Simulation summary

## anatase TiO2 (I41/amd), at 12 GPa
PBE results
remark: without LO-TO splitting
highest phonon wavenumber at q = 0 (without LO–TO splitting): 645 cm-1
experiment: TiO2 (anatase, I41/amd) at ambient pressure: highest zone-centre phonon = 639 cm⁻¹ (powder, Raman)

## LiScMgSb<sub>2</sub> (P3m1)
r2SCAN results
remark: without LO-TO splitting
highest phonon wavenumber at q = 0 (without LO–TO splitting): 332 cm-1

## ordered In<sub>0.5</sub>Ga<sub>0.5</sub>S (P-1)
r²SCAN+rVV10 results
remark: without LO-TO splitting
highest phonon wavenumber at q = 0 (without LO–TO splitting): 338 cm-1

## NiCuAl<sub>2</sub> (R3m)
PET-OMAD-S (machine-learned potential) results
remark: without LO-TO splitting
highest phonon wavenumber at q = 0 (without LO–TO splitting): 358 cm-1

## Nb<sub>2</sub>Si<sub>2</sub>CN (P4mm)
PET-MAD-S 1.6 (machine-learned potential) results
remark: without LO-TO splitting
highest phonon wavenumber at q = 0 (without LO–TO splitting): 673 cm-1

## fluorite-type lead fluoride
PBEsol results
remark: without LO-TO splitting
highest phonon wavenumber at q = 0 (without LO–TO splitting): 249 cm-1
experiment: highest zone-centre phonon = 257 cm⁻¹ (300 K, Raman scattering)

## BaNdO(BO<sub>3</sub>) (R32)
r2SCAN results
remark: without LO-TO splitting
highest phonon wavenumber at q = 0 (without LO–TO splitting): 1327 cm-1

## LaAgO2 (R-3m)
r2SCAN results
remark: without LO-TO splitting
highest phonon wavenumber at q = 0 (without LO–TO splitting): 575 cm-1

## Mo2Se3S (P3m1)
r²SCAN+rVV10 results
remark: without LO-TO splitting
highest phonon wavenumber at q = 0 (without LO–TO splitting): 437 cm-1

## fluorite-type lanthanum dihydride, (001) plane strained biaxially by +0.5%
PBEsol results
remark: without LO-TO splitting
highest phonon wavenumber at q = 0 (without LO–TO splitting): 958 cm-1

## NaCl-type sodium hydride
PBEsol results
remark: without LO-TO splitting
highest phonon wavenumber at q = 0 (without LO–TO splitting): 522 cm-1
experiment: highest zone-centre phonon = 500.3 cm⁻¹ (powder, zone-centre TO phonon)

## Nb<sub>2</sub>Hf<sub>2</sub>C<sub>3</sub> (I4/mmm)
PBEsol results
remark: without LO-TO splitting
highest phonon wavenumber at q = 0 (without LO–TO splitting): 706 cm-1